PuB2 (P6/mmm): theory against experiment

Density: experiment: 12.47 g/cm³ (hexagonal); 12.674 g/cm³ (X-ray density); 12.81 g/cm³ (X-ray) | calculated: r2SCAN 12.48 g/cm³
Volume: experiment: 11.38 Å³/atom (diffraction); 11.57 Å³/atom (diffraction) | calculated: r2SCAN 11.79 Å³/atom